Computed values

Within r²SCAN, Tl3Al2F9 (R-3c, no. 167) is found to have an energy above hull of 29 meV/atom, a cohesive energy of 4.57 eV/atom, a density of 6.44 g/cm³ and a formation energy with spin-orbit coupling of -3.001 eV/atom. gamma-LiV2O5 was studied in r²SCAN+U, where its energy above hull equals 20 meV/atom and its density equals 3.39 g/cm³. BaMnP2O7 (P2_1/c, no. 14) was studied in r²SCAN+U, where its energy above hull equals 0.0 meV/atom and its density equals 3.92 g/cm³. K2CuP2O7 (P-42_1m, no. 113) was studied in r²SCAN, where its energy above hull equals 0.0 meV/atom, its cohesive energy equals 4.89 eV/atom and its density equals 2.94 g/cm³. Sr3P6O6N8 (P-3, no. 147) was studied in r²SCAN, where its energy above hull equals 0.0 meV/atom, its cohesive energy equals 5.31 eV/atom and its density equals 3.91 g/cm³. LuBr3 (R-3) was studied in r²SCAN+rVV10, where its energy above hull equals 0.0 meV/atom, its cohesive energy equals 4.32 eV/atom and its density equals 5.31 g/cm³. When it is measured, the density is 5.17 g/cm³ (given as specific gravity). PuCl3 (P6_3/m, no. 176) was studied in r²SCAN, where its energy above hull equals 0.0 meV/atom, its cohesive energy equals 4.24 eV/atom, its density equals 5.71 g/cm³ and its formation energy with spin-orbit coupling equals -2.430 eV/atom. As measured, it has a density of 5.7 g/cm³ (hexagonal, 293 K) and a formation enthalpy of -959.8 kJ/mol (solution calorimetry). GeHF5 (Cc, no. 9) was studied in r²SCAN+rVV10, where its energy above hull equals 41 meV/atom, its cohesive energy equals 3.83 eV/atom and its density equals 3.01 g/cm³. K(IF5)2(HF2) (I4/mcm, no. 140) was studied in r²SCAN, where its energy above hull equals 0.0 meV/atom, its cohesive energy equals 2.90 eV/atom, its density equals 3.40 g/cm³ and its formation energy with spin-orbit coupling equals -1.876 eV/atom. NaZn(CO3)(OH) (Pc) was studied in r²SCAN, where its energy above hull equals 0.0 meV/atom, its cohesive energy equals 4.59 eV/atom and its density equals 3.28 g/cm³. Within r²SCAN+rVV10, Na3Pb2TaSe6 (C2/m, no. 12) is found to have an energy above hull of 8 meV/atom, a cohesive energy of 3.84 eV/atom, a density of 6.23 g/cm³ and a formation energy with spin-orbit coupling of -0.953 eV/atom. AgGa4Te7 (Pmn2_1, no. 31) was studied in r²SCAN+rVV10, where its energy above hull equals 105 meV/atom, its cohesive energy equals 2.97 eV/atom, its density equals 5.15 g/cm³ and its formation energy with spin-orbit coupling equals -0.232 eV/atom.